First-principles data

| Formula | Symmetry | experiment | Theory | Result |
|---|---|---|---|---|
| C₁₈H₂₆N₂O₁₄S₂ | P1̄, #2 | - | HSE | computed smallest direct gap 4.18 eV; computed band gap with SOC 4.12 eV |
| Rb₃CeV₂O₈ | P3̄m1, #164 | - | HSE | computed smallest direct gap 2.69 eV |
| Al₂GeO₄ | Ama2, #40 | - | r²SCAN | computed smallest direct gap 4.69 eV |
| Rb₂SrPaS₄ | P2/m, #10 | - | r2SCAN+rVV10 | computed smallest direct gap 0.73 eV; computed band gap with SOC 0.47 eV |
| Rb₂PaI₅Br | I4mm, #107 | - | r2SCAN+rVV10 | computed smallest direct gap 1.17 eV; computed band gap with SOC 0.97 eV |
| MgBe2Sc2Ti2O10 | P21/c | - | HSE | computed smallest direct gap 4.97 eV |
| EuHf(AsO4)2 | C2 | - | HSE | computed smallest direct gap 2.17 eV |
| NaLiTa2Se4 | P-3m1 | - | HSE | computed smallest direct gap 1.73 eV; computed band gap with SOC 0.91 eV; computed direct gap Eg,dir with spin-orbit coupling included 1.50 eV |
| ZnGa2SiO6 | P21/c | - | r²SCAN | computed smallest direct gap 3.38 eV |
| SrMg₂O₃ | Immm, #71 | - | r2SCAN0 | computed smallest direct gap 6.27 eV; D_calc 4.25 g cm⁻³ |
| FrPdAtO₆ | P312, #149 | - | r²SCAN | computed smallest direct gap 1.63 eV; computed band gap with SOC 1.58 eV; computed direct gap Eg,dir with spin-orbit coupling included 1.58 eV |
| RbNbTe₂ | P6₃/mmc, #194 | - | HSE | computed smallest direct gap 1.03 eV |
| KCo₂SbCl₈ | R3̄, #148 | - | r2SCAN+U+rVV10 | computed smallest direct gap 2.93 eV; computed band gap with SOC 2.82 eV |
| TlNiRuCl6 | P312 | - | r2SCAN+U+rVV10 | computed smallest direct gap 0.54 eV; computed band gap with SOC 0.53 eV |
| RbMgBrCl₂ | P4/mmm, #123 | - | HSE | computed smallest direct gap 5.47 eV; computed band gap with SOC 4.99 eV; computed direct gap Eg,dir with spin-orbit coupling included 5.36 eV |
| Pb₂MnNpS₅ | Cmc2₁, #36 | - | r²SCAN | computed smallest direct gap 1.22 eV; computed band gap with SOC 1.02 eV |
| Rb2MnI5 | I4mm | - | HSE | computed smallest direct gap 0.44 eV |
| GaOBr | Pca2₁, #29 | - | HSE06+D3 | computed smallest direct gap 3.33 eV; computed band gap with SOC 3.22 eV; D_calc 4.37 g cm⁻³; formation energy with respect to competing phases 2 meV atom⁻¹ |
| HfP₂O₇ | P2₁/c, #14 | - | HSE | computed smallest direct gap 7.12 eV; computed band gap with SOC 7.07 eV; computed direct gap Eg,dir with spin-orbit coupling included 7.07 eV |
| SrGdF₅ | C2/c, #15 | - | HSE | computed smallest direct gap 9.27 eV |
| RbTlBeCl₄ | P2₁/m, #11 | - | HSE | computed smallest direct gap 5.84 eV; computed band gap with SOC 5.34 eV; computed direct gap Eg,dir with spin-orbit coupling included 5.38 eV |
| RbGdFeO₃ | P2₁/m, #11 | - | HSE | computed smallest direct gap 2.50 eV |
| C₁₇H₂₀O₃ | P1̄, #2 | - | HSE | computed smallest direct gap 4.20 eV; computed band gap with SOC 4.20 eV |
| BaYCuSe₃ | Cmcm, #63 | - | HSE | computed smallest direct gap 2.10 eV; computed band gap with SOC 1.71 eV |
| rock-salt RbF | Fm-3m | optical gap = 9.5 eV (lowest absorption peak) | HSE | computed smallest direct gap 7.78 eV |
| Ba₂CuNbO₆ | Fm3̄m, #225 | - | r2SCAN+U | computed smallest direct gap 1.00 eV |
| SrPt₂S₄ | P2₁/m, #11 | - | HSE | computed smallest direct gap 2.26 eV; computed band gap with SOC 2.04 eV; computed direct gap Eg,dir with spin-orbit coupling included 2.17 eV |
| double perovskite Ba₂InTaO₆ | - | - | r²SCAN | computed smallest direct gap 4.85 eV |
| Ca2MgTeO6 | P21/c | - | HSE | computed smallest direct gap 5.45 eV; D_calc 4.67 g cm⁻³; formation energy with respect to competing phases -6 meV atom⁻¹ |
| C₂₈H₁₈Cl₆Cu₂N₂O₁₆ | P1̄, #2 | - | r2SCAN+rVV10 | computed smallest direct gap 1.06 eV |
| CsRbAsH | Cm, #8 | - | HSE | computed smallest direct gap 1.91 eV; computed band gap with SOC 1.68 eV |
| In2AlAs3 | I-4m2 | - | HSE | computed smallest direct gap 1.13 eV |